Computed values

Hf4CoCuP2 (Pm, no. 6) by r²SCAN → 5d-projected electron count per Hf site in the occupied bands 3.2, EF-referenced center of mass of the occupied Hf 5d partial DOS -2.42 eV, 3d-projected electron count per Co site in the occupied bands 7.8, EF-referenced center of mass of the occupied Co 3d partial DOS -2.03 eV, 3d-projected electron count per Cu site in the occupied bands 9.6, EF-referenced center of mass of the occupied Cu 3d partial DOS -4.01 eV
NiZn2O4 (Imma, no. 74), -1.5% (010) biaxial strain by HSE06 (remark: doubtful) → calculated direct band gap 0.950 eV
RbLuSe2(10-14)/CuSbS2(001) interface by r²SCAN+rVV10 → work of separation 0.462 J/m^2, minimum atom–atom distance between film and substrate 2.43 Å, interfacial dipole shift -0.399 eV
Bi2ZnCl4 (R-3c, no. 167) by r²SCAN+rVV10 → volumetric mass density 4.97 g/cm³, energy relative to competing phases 67 meV/atom, cohesion energy 2.73 eV/atom
Na5RuO5 (C2/m) by r²SCAN → ΔHf -1.47 eV/atom
CdAl2Se2S2 (C2, no. 5) by r²SCAN shifted to the HSE06 gap → n∞ 2.26, ε_inf 5.12, refractive index at 589 nm 2.36, birefringence in the long-wavelength limit 0.044, optical anisotropy Δn (589 nm) 0.053, Abbe's number 17
geikielite (magnesium titanate) (R-3, no. 148) by r²SCAN → ΔHf -3.26 eV/atom [measured: formation enthalpy = -1570 kJ/mol (298 K, Kubaschewski's thermochemical tables)]
Ta2Rh5Ge (Pbam) by r²SCAN → reflectivity for light of wavelength 450 nm 53 %, reflectivity for light of wavelength 550 nm 53 %, reflectivity for light of wavelength 633 nm 51 %, reflectivity for light of wavelength 650 nm 50 %